| formula | space group | method | result | experimental value |
|---|---|---|---|---|
| Si5P4 | #82 | r2SCAN meta-GGA | density 2.47 g/cm³; energy above competing phases 42 meV/atom; cohesive energy 4.22 eV/atom | - |
| vacancy-ordered double perovskite Cs2ZrCl6 | - | the Bethe-Salpeter equation (on r2SCAN's bands) | binding energy of the lowest singlet exciton by the Bethe-Salpeter equation 1.912 eV; separation of the first bright exciton from the lowest singlet 357 meV; total oscillator strength of the first bright exciton 1.20 per nm³; best-polarised oscillator strength of the first bright exciton 1.2 per nm³; height of the lowest singlet exciton above the lowest triplet 218.4 meV | - |
| D022 TaAl3 | I4/mmm | EAM (force field) | volume 16.8 Å³ per atom | volume = 15.75 Å³/atom (293 K, diffraction) |
| PtAl12(171) surface | #65 | r2SCAN meta-GGA | work function 4.27 eV | - |